First-principles data

ordered BaTe₀.₅Se₁.₅ [Immm] / r2SCAN+SOC (remark: The undoped crystal's own electrons and holes change the coefficient by 10 μV/K or more up to 10²¹ per cm³ at 300 K, up to 10²¹ at 600 K and up to 10²¹ at 900 K, and the second set's often at heavier doping and lower temperature too. Those values, of which some even have their sign reversed, hang on the overlap, and on giving electrons and holes the same relaxation time. r2SCAN can close a real gap. HSE06 gives these bands no gap) / c-axis Seebeck coefficient αc (undoped, T = 600 K) 30 uV/K / c-axis Seebeck coefficient αc (undoped, T = 900 K) 47 uV/K
Tl₂Hg₃Se₄ [C2/c], at the r2SCAN+rVV10 geometry / evGW0 / calculated bandgap energy 2.0 eV [measured: optical gap = 1.57 eV (at an unstated temperature)]
Ag2Al2SeS3 [C2] / r²SCAN / magnetic moment per atom 0.0 μ_B/atom
Ca4HfNb3N8 [R-3m] / r²SCAN / position of the reflectivity dip 700 nm / reflectance at the dip 10 %
double perovskite NaLaFeWO₆ / r2SCAN+U and HSE06 / high-frequency dielectric constant 4.50 / ionic part of the relative permittivity 16.2 / refractive index (RI) 2.12 / optical birefringence 0.111 / normal-incidence reflectance below the band gap 0.129 / electronic dipole polarizability 15.8 Å³ per formula unit
EuTiCr₃As₅ [P3m1] / r²SCAN / mass density 6.49 g/cm³ / energy relative to the most stable decomposition products 20 meV/atom / E_coh 3.88 eV/atom / DOS at EF 0.29 per eV per atom
BaBi6O4(PO4)4 [P-1], (010) surface, ending in half a plane of O over half a plane of O, P, half a plane of O and O / r²SCAN / outward relaxation of surface O atoms relative to the slab center -0.37 angstrom
BiAlO₃ [I4/mcm] / r²SCAN / bismuth electric field gradient (Vzz) -19.3 ×10²¹ V/m² / Bi quadrupolar asymmetry parameter ηQ 0.00 / modulus of the bismuth nuclear quadrupole coupling e²Qq/h 197 MHz / frequency of the uppermost Bi NQR line 32.8 MHz / aluminum electric field gradient (Vzz) 0.176 ×10²¹ V/m² / Al quadrupolar asymmetry parameter ηQ 0.00
Li₄FeRhO₆ [C2] / r2SCAN+U / magnetisation μ0M 0.33 T / spin polarisation P(EF) 100 %
α-FeP₄ [P2₁/c], at T = 300 K / r²SCAN / frequency ω at which the normalized cumulative κL reaches 50% 124 1/cm / frequency ω at which the normalized cumulative κL reaches 90% 233 1/cm
In₂GaPAs₂ [I4̄m2] / HSE06 / calculated bandgap energy 0.9 eV
K2Te3 [Pnma] / HSE06 / calculated bandgap energy 1.3 eV